thortveitite-type Cd2V2O7: calculated and measured properties

### Heat capacity at 300 K
| source | value | notes |
|---|---|---|
| DFT (PBEsol) | 210.5 J/(K mol Cd2V2O7) | calculated |
| r2SCAN meta-GGA | 208.3 J/(K mol Cd2V2O7) | calculated |
| measured | 223 J/(mol K) | heat capacity, 320 K, differential scanning calorimetry |